Calculated properties

| Crystal | Space group | System | measured | Theory | Remark | Result |
|---|---|---|---|---|---|---|
| BAs grown at 900 °C (anion share 0.35) with Ge at a doping level of 10^19.6 cm⁻³ | - | - | - | VASP (PBEsol with hybrid band edges) | in holes, at the solubility limit | log10 of the doping limit per cm³ 17.99 |
| FeGa2O4 | I4_1/amd, #141 | start: r²SCAN | - | spin-polarised G₀W₀@r²SCAN (with PBEsol+U's spin-orbit coupling added) | - | splitting of the conduction edge between the spins by G0W0 from r2SCAN with spin-orbit coupling 0.00 eV; margin from the conduction edge up to the lowest empty d level by G0W0 from r2SCAN with spin-orbit coupling 1.78 eV |
| GaSb grown at 400 °C (anion share 0.5) with Zn at a doping level of 10^18.87 cm⁻³ | - | - | - | Our DFT code (r²SCAN) | in holes, at the solubility limit | log10 of the doping limit per cm³ 20.52 |
| rock-salt LaS | Fm-3m | +3% biaxial strain in the (001) plane | - | GGA-PBEsol | - | density of states within about 0.2 eV of the Fermi level 0.602 states/eV per atom; mean Fermi velocity 6.591 10⁵ m/s; Drude plasma energy (mean over directions) 5.579 eV; Drude plasma energy (in the basal plane) 5.453 eV; Drude plasma energy (along c) 5.822 eV; resistivity times mean free path, ρλ (mean over directions) 11.58 10⁻¹⁶ Ω m² |
| TaVGeC | P-6m2, #187 | - | - | r²SCAN | - | volume 13 Å³ per atom |
| delta′-NbN | P63/mmc | +2% biaxial strain in the (0001) plane | NbN (Fm-3m): plasma energy = 7.17 eV (film, 295 K, Drude-Lorentz fit to published optical spectra), plasma energy = 9.15 eV (film, Drude-Lorentz fit to a published dielectric function), plasma energy = 8.89 eV (film, Drude-Lorentz fit to a published dielectric function) | GGA-PBE | - | density of states within about 0.2 eV of the Fermi level 0.242 states/eV per atom; mean Fermi velocity 4.487 10⁵ m/s; Drude plasma energy (mean over directions) 3.422 eV; Drude plasma energy (in the basal plane) 3.199 eV; Drude plasma energy (along c) 3.828 eV; resistivity times mean free path, ρλ (mean over directions) 20.10 10⁻¹⁶ Ω m² |
| ZnO grown in a hydrogen ambient (10^−2 bar, 1100 °C, anion share 0.9) with Li at a doping level of 10^17 cm⁻³ | - | - | - | HSE (33% exact exchange) with charged-cell correction | hydrogen from H2 or its compound with the anion, whichever gives it the lower chemical potential | acceptor level 0.499 eV |
| PtGa6Si2O9 | Fm-3m, #225 | - | - | r²SCAN | - | net magnetic moment 0.0 μB per atom |